Calculated properties

Q: What does r2SCAN+U+rVV10 give for H₂O₃V (C2/c) (remark: the magnetic order is undecided)?
A: The site magnetic moment (max.) is 0.74 μ_B, the magnetisation μ0M is 0.23 T and the energy gain of the FM state over the most stable alternative spin configuration is 0.0 meV per magnetic atom.

Q: What does r2SCAN+rVV10 give for C₄H₁₄ClErO₉ (C2/c)?
A: The CB effective mass me* at 18° from the a* direction is 3.6 m0, the electron effective mass along b is 23 m0 and the electron effective mass at 18° from the c axis is 39 m0.

Q: What does SevenNet-l3i5 (machine-learned potential) give for FeMn₂Ni (I4̄m2) (remark: doubtful: it relaxed to a cell whose proportions differ from the given one's by over 8%)?
A: The Hill-averaged shear modulus GH is 61.56 GPa, the Young's modulus (Voigt–Reuss–Hill average) is 165.6 GPa, the elastic stiffness coefficient c11 is 221.7 GPa, the elastic stiffness coefficient c12 is 129.4 GPa, the elastic stiffness coefficient c13 is 177.7 GPa and the elastic stiffness coefficient c33 is 218.4 GPa.

Task: estimate the r2SCAN result for Cu₃SSe₂TaTe (Cm).
Answer: mean on-site force constant Φii of Cu 73 N/m, mean on-site force constant Φii of Ta 365 N/m, mean on-site force constant Φii of Te 142 N/m, mean on-site force constant Φii of Se 148 N/m and mean on-site force constant Φii of S 163 N/m

Task: estimate the r2SCAN result for ZrTaSi (Pnma).
Answer: unscreened plasma frequency 3.21 eV, rms band velocity at the Fermi level 3.61 ×10⁵ m/s, λ × ρ0 18.4 ×10⁻¹⁶ Ω m², smallest principal plasma frequency 2.58 eV, Drude plasma energy (maximum over directions) 3.91 eV and electrical resistivity times electron mean free path (ρ·λ) for transport along the best axis 12.3 ×10⁻¹⁶ Ω m²

Q: What does r2SCAN give for LaNi₂P₂Zr (P3̄m1)?
A: The Ni 3d electron count per atom (filled states) is 8.9, the normalized first moment of the occupied Ni 3d projected density of states about EF is -2.28 eV, the P 3p electron count per atom (filled states) is 3.9 and the normalized first moment of the occupied P 3p projected density of states about EF is -4.11 eV.

Task: estimate the r2SCAN result for amorphous Ge0.5Ta0.5O1.93N0.21 on GaN (remark: a learned potential made the glass).
Answer: dielectric layer mass density 5.457 g/cm3 and high-frequency dielectric constant of the insulator 3.486

Task: estimate the r2SCAN+DMFT at 600 K with a fixed double counting, paramagnetic result for Fe₃MnV₄ (P4̄m2).
Answer: energy gap from paramagnetic DMFT 0.0 eV, maximum instantaneous local moment along a single axis (DMFT) 2.36 μ_B and maximum single-axis long-lived local moment of the paramagnetic phase from DMFT 1.23 μ_B

Task: estimate the HSE06 result for Al₂O₇Rb₂Sb₂ (P3̄m1).
Answer: calculated band gap 4.6 eV

Task: estimate the r2SCAN result for AlCuMg (Fmmm).
Answer: L* (CIELAB colour) 88, CIE 1976 a* coordinate 0.00, CIELAB b* (+ yellow, − blue) 0.00 and CIELAB chroma C* 0.00

Q: What does optB88-vdW give for CdMg₂O₃ (P3̄m1)?
A: The volume is 11 Å³/atom.

Q: What does PBEsol+DMFT give for H₆N₄NiO₄ (C2/m) (at 6 GPa)?
A: The largest lasting magnetic moment of any d shell in the paramagnetic regime is 0.012 μ_B and the highest instantaneous on-site magnetic moment of the d electrons is 0.907 μ_B.

Task: estimate the r2SCAN result for AlFeGa (Pmmm).
Answer: calculated band gap 0.0 eV

Q: What does r2SCAN give for NaS₂ (I4̄2d) (remark: without LO-TO splitting)?
A: The maximum zone-center phonon frequency (no LO-TO splitting) is 472 1/cm.
As measured, it has a highest zone-centre phonon of 482 cm⁻¹ (powder, Raman).

Q: What does r2SCAN+rVV10 give for CsCl-type LiTl (110) with a rutile IrO₂ (110) overlayer?
A: The work of separation W_sep is 2.66 J/m^2, the shortest interatomic distance across the interface is 1.78 Å and the work function of IrO₂ minus that of LiTl is 2.58 eV.

Task: estimate the HSE06 result for a Sn-on-Ga substitution in zinc-blende GaSb (remark: further charges may be stable).
Answer: (+/0) thermodynamic transition level above the valence band edge 0.87 eV and (+/0) thermodynamic transition level below the conduction band edge 0.00 eV